First-principles data

crystal & symmetry & case & theory & remark & result & lab value \\
\hline
IrTeBr & P3m1 & - & HSE06+D3(BJ) & - & calculated band gap E$_{g}$ 1.7 eV & - \\
tin(IV) pyrophosphate (SnP$_{2}$O$_{7}$) & P2$_{1}$/c & at 600 K & r2SCAN meta-GGA & - & median mean free path Λ of thermal energy carriers 2.5 nm; thermal-conductivity-weighted median phonon group velocity 2.6 km s⁻¹; median phonon lifetime (heat-carrying modes) 1.1 ps & - \\
Co$_{4}$WNb$_{5}$ & P4/mmm & on the lattice of Nb5WMo4 & PET-OMat-S (machine-learned potential) & - & elastic stiffness c44 46.97 GPa; Voigt-Reuss-Hill Poisson ratio ν$_{VRH}$ 0.373; polycrystalline longitudinal sound velocity 5.073 km s⁻¹; polycrystalline shear wave velocity 2.284 km s⁻¹; elastic-constant Debye temperature T$_{D}$ 298.5 K & - \\
hafnium ditelluride (HfTe$_{2}$) & P6$_{3}$mc & - & r2SCAN+rVV10 & - & ε″ (interband, 3 eV) 4.4; ε″ (interband, 5 eV) 8.3 & - \\
C9H9CuNO2S & P-1 & - & r2SCAN+rVV10 & - & average Bader charge of N -0.72 e; average Bader charge of H 0.05 e; average Bader charge of Cu 1.02 e; average Bader charge of C 0.15 e; average Bader charge of O -0.94 e; average Bader charge of S -0.22 e & - \\
Y$_{4}$AsP$_{2}$Se & P2/m & - & r2SCAN meta-GGA & - & E$_{f}$ -2.0 eV atom⁻¹ & - \\
CuAg$_{5}$ & Pmmm & - & HSE06 hybrid DFT & - & calculated band gap E$_{g}$ 0.0 eV & - \\
cubic niobium nitride & - & - & DFT (PBEsol) & - & mean atomic volume 11 Å³ per atom & volume 10.50 Å³/atom (diffraction) \\
Hf$_{2}$N$_{2}$Se & P6$_{3}$/mmc & - & r2SCAN with spin–orbit coupling & The undoped crystal's own electrons and holes change the coefficient by 10 μV/K or more up to 10¹⁸ per cm³ at 900 K, and the second set's often at heavier doping and lower temperature too. Those values hang on the gap, and on giving electrons and holes the same relaxation time. r2SCAN usually makes a gap too narrow & undoped electrical conductivity over relaxation time along the a axis at 600 K 0.00071 ×10¹⁸ per Ω m s; undoped electrical conductivity over relaxation time along the a axis at 900 K 0.028 ×10¹⁸ per Ω m s; intrinsic σ/τ along c at 600 K 0.00047 ×10¹⁸ per Ω m s; intrinsic σ/τ along c at 900 K 0.014 ×10¹⁸ per Ω m s & - \\
ZnZr$_{2}$ScO & P4/mmm & - & r2SCAN meta-GGA & - & volume-specific absorption cross-section σ$_{abs}$/V of a small sphere in H₂O (400–700 nm) 13 μm²/μm³; volume-specific absorption cross-section σ$_{abs}$/V of a small sphere in H₂O (700–1350 nm) 6.0 μm²/μm³ & - \\
In$_{4}$Mg$_{4}$La$_{3}$ & Immm & - & r2SCAN meta-GGA & - & mean Bader basin volume V$_{Bader}$ of La 27.0 Å^3; mean Bader basin volume V$_{Bader}$ of Mg 9.1 Å^3; mean Bader basin volume V$_{Bader}$ of In 46.0 Å^3 & - \\
NiMn2Se4 & C2/m & - & r2SCAN meta-GGA & - & number of 3d electrons per nickel atom in filled states 8.6; DOS-weighted average of E − E$_{F}$ over occupied Ni 3d states -2.37 eV; number of 3d electrons per manganese atom in filled states 5.3; DOS-weighted average of E − E$_{F}$ over occupied Mn 3d states -3.41 eV; number of 4p electrons per selenium atom in filled states 4.7; DOS-weighted average of E − E$_{F}$ over occupied Se 4p states -3.45 eV & - \\